Calculated properties

Mo2Pt9Cu (space group P4/mmm)
functional: r2SCAN + spin-orbit coupling
magnetic anisotropy constant: -0.68 MJ/m³
magnetic anisotropy energy: -0.38 meV per magnetic atom

LuY3O6 (space group C2), O vacancy, site 4c at 0.14 0.38 0.26
functional: r2SCAN with HSE06 band edges
emission width at 300 K (hole capture at charge +1): 0.58 eV

Nb$_{5}$AlSb$_{2}$ (niobium aluminum antimonide) (space group I4/mcm, #140)
functional: r2SCAN
states at the Fermi level per eV per atom of its element (Nb 4d): 0.62
states at the Fermi level per eV per atom of its element (Al 3p): 0.11
states at the Fermi level per eV per atom of its element (Sb 5s): 0.005
states at the Fermi level per eV per atom of its element (Sb 5p): 0.080

Co$_{6}$ZnAs$_{4}$ (cobalt zinc arsenide) (space group P-6m2, #187)
functional: r2SCAN
electrons per atom (filled shells, As 4p): 3.8
band centre from the Fermi level (filled shells, As 4p): -5.13 eV

PtP$_{2}$(100)/MoSe$_{2}$(0001) junction
functional: r2SCAN+rVV10 with HSE06 band edges
valence offset (film less substrate): -0.538 eV
conduction offset (film less substrate): -0.182 eV

wurtzite BP
functional: r2SCAN
compliances at 0 K (S11 + S12): 2.12 1/TPa
compliances at 0 K (S13): -0.09 1/TPa
compliances at 0 K (S33): 2.15 1/TPa

Cd$_{2}$PtBr$_{8}$ (cadmium platinum bromide) (space group C2/m, #12)
functional: r2SCAN+rVV10 shifted to the HSE06 gap
refractive index at long wavelengths: 2.33
electronic permittivity: 5.41
refractive index at 589 nm: 2.73
birefringence at long wavelengths: 0.319
birefringence at 589 nm: 0.684
onset of direct absorption at 1 per μm: 2.49 eV

Ca3B2N4 (space group C2/m)
functional: r2SCAN shifted to the HSE06 gap
refractive index at 589 nm (nearly perpendicular to the ab plane): 1.93
refractive index at 589 nm (along b): 1.94
refractive index at 589 nm (at 9° from a): 2.31

LaY$_{2}$Co$_{4}$Pb$_{2}$ intermetallic (space group C2/m, #12)
functional: r2SCAN
remark: doubtful: the average over energy may be far from the value at the Fermi level itself, and can even change the other way
density of states within about 0.2 eV of the Fermi level: 0.676 states/eV per atom

perovskite KMgF$_{3}$
functional: PBEsol
lowest optical phonon at the zone centre (negative if imaginary): 147.5 cm⁻¹
mean lattice thermal conductivity at 300 K: 6.099 W/(m K)
mean lattice thermal conductivity at 300 K with a single isotope of each element: 6.148 W/(m K)
expt.: thermal conductivity = 10 W/(m K) (295 K)

KAl$_{3}$Si$_{3}$O$_{10}$(OH)$_{2}$ (space group Cc, #9)
functional: r2SCAN
electrons per atom (filled shells, K 3p): 6.0
band centre from the valence band top (filled shells, K 3p): -11.01 eV
electrons per atom (filled shells, Al 3p): 0.7
band centre from the valence band top (filled shells, Al 3p): -3.59 eV
electrons per atom (filled shells, H 1s): 0.3
band centre from the valence band top (filled shells, H 1s): -5.65 eV

B2 CoHf (space group Pm-3m)
functional: MACE-MPA-0 (machine-learned potential)
highest zone-centre vibration of the computed cell: 144.0 cm⁻¹

Sr$_{4}$Ta$_{2}$O$_{9}$ (strontium tantalum oxide) (space group P6$_{3}$/m, #176), V$_\text{O}$ defect, crystallographic site 12i, (x, y, z) = (0.08, 0.35, 0.6)
functional: r2SCAN with HSE06 band edges
emission width at 300 K (hole capture at charge +1): 0.71 eV

TlZnInCl$_{6}$ (thallium zinc indium chloride) (space group P312, #149)
functional: r2SCAN
calculated smallest direct gap: 3.810 eV

LiFe(PO$_{4}$)(OH) (space group P-1, #2)
functional: r2SCAN+U
field gradient Vzz (Li): 0.115 ×10²¹ V/m²
field gradient's asymmetry (Li): 0.57
quadrupole coupling size (Li): 0.111 MHz
highest NQR line (Li): 0.058 MHz
field gradient Vzz (H): 3.55 ×10²¹ V/m²
field gradient's asymmetry (H): 0.07

Ba$_{2}$GaTaO$_{6}$ (barium gallium tantalum oxide) (space group Fm-3m, #225), V$_\text{O}^{0}$ defect, O-rich conditions
functional: r2SCAN
unrelaxed formation energy: 6.47 eV
change of net moment: 0.0 μB

InGeIrO$_{6}$ (space group P-31c, #163)
functional: r2SCAN
formation energy: -1.41 eV/atom

Zn$_{4}$BeS$_{5}$ (zinc beryllium sulfide) (space group I-4m2, #119), V$_\text{S}$ defect, 2c site (0, 0.5, 0.25)
functional: r2SCAN with HSE06 band edges
zero phonon line (electron capture at charge +2): 1.89 eV
relaxation energy (electron capture at charge +2): 0.92 eV
mean phonon energy (electron capture at charge +2): 16 meV
lower bound on the Huang Rhys factor (electron capture at charge +2): 56.9
classical barrier to nonradiative capture (electron capture at charge +2): 0.25 eV
emission peak if radiative (electron capture at charge +2): 0.97 eV

Au3NbTe4 (space group P-43m), F on Te's site
functional: r2SCAN+rVV10 with HSE06 band edges
zero phonon line (hole capture at charge 0): 0.92 eV
relaxation energy (hole capture at charge 0): 0.31 eV
mean phonon energy (hole capture at charge 0): 24 meV
classical barrier to nonradiative capture (hole capture at charge 0): 0.31 eV
emission peak if radiative (hole capture at charge 0): 0.61 eV
emission width at 300 K (hole capture at charge 0): 0.31 eV

LaInSn$_{2}$Br$_{8}$ (lanthanum indium tin bromide) (space group P2/m, #10)
functional: r2SCAN+rVV10
energy above hull: 92 meV/atom
cohesive energy: 3.36 eV/atom
density: 4.30 g/cm³
formation energy with spin-orbit coupling: -1.210 eV/atom

VFeIrPt intermetallic (space group Pmmm, #47)
functional: r2SCAN
resistivity times mean free path along worst axis: 16.2 ×10⁻¹⁶ Ω m²
spin polarisation of current: -37 %

CdBeO$_{2}$ (cadmium beryllium oxide) (space group Pna2$_{1}$, #33)
functional: r2SCAN
bulk modulus: 155 GPa

Ti$_{2}$VAl intermetallic (space group Fm-3m, #225)
functional: r2SCAN
bulk modulus: 120 GPa

BiZn$_{6}$IO$_{8}$F$_{8}$ (space group P2/m, #10)
functional: r2SCAN+rVV10
density: 6.06 g/cm³
energy above competing phases: 43 meV/atom
cohesive energy: 3.61 eV/atom